## PbTiO2Se in Pmm2
PBE results
m_h* (harmonic average over directions): 0.312 m_0

## silver scandium oxide AgScO₂ in P6₃/mmc, #194, using the AgGaO₂ cell parameters
r2SCAN results
m_h* (harmonic average over directions): 0.772 m_0

## ordered Mg₀.₅Zn₀.₅Te in P4̄m2, #115, under biaxial strain of +1% in the (001) plane, other dimensions fixed
PBEsol results
m_h* (harmonic average over directions): 0.277 m_0
elastic strain energy: 1.592 meV atom⁻¹
mean in-plane stress (negative in compression): 0.876 GPa

## ZrCoP in F-43m
LDA results
m_h* (harmonic average over directions): 1.197 m_0
Voigt–Reuss–Hill shear modulus: 95.83 GPa
aggregate Young's modulus Y (VRH): 247.0 GPa
elastic modulus C11: 340.6 GPa
elastic modulus C12: 121.8 GPa

## Zr₂N₂S in P3̄m1, #164
WC results
m_h* (harmonic average over directions): 0.416 m_0

## half-Heusler TiCoSb in F-43m, -1.2% biaxial strain in the (001) plane
PBEsol results
m_h* (harmonic average over directions): 0.763 m_0
elastic strain energy: 5.082 meV atom⁻¹
mean in-plane stress (negative in compression): -3.998 GPa
observed: unstrained TiCoSb (half-Heusler C1b, F-43m): hole mass = 1.9 m_e (single crystal, heavy holes, ARPES)

## NaNbN2 in R-3m
PBEsol results
remark: doubtful
m_h* (harmonic average over directions): 0.313 m_0

## berndtite (SnS₂) in P3̄m1, #164, biaxial ε_∥ = -0.5%, (0001) plane
LDA results
m_h* (harmonic average over directions): 0.420 m_0
elastic strain energy: 0.534 meV atom⁻¹
mean in-plane stress (negative in compression): -0.800 GPa

## GaAl4BN6 in Cm, at 3 GPa
GLLB-SC results
m_h* (harmonic average over directions): 0.828 m_0

## TiSi₃C₄ in P4̄m2, #115
LDA results
m_h* (harmonic average over directions): 0.676 m_0

## CsHgF3 in Pm-3m, on the lattice of CsCdF3
revPBE results
remark: doubtful
m_h* (harmonic average over directions): 0.861 m_0

## wurtzite ZnO in P6₃mc, #186, biaxial ε_∥ = +0.8%, (0001) plane
GLLB-SC results
m_h* (harmonic average over directions): 0.707 m_0
observed: unstrained ZnO (wurtzite, P63mc): hole mass = 0.59 m_e (single value)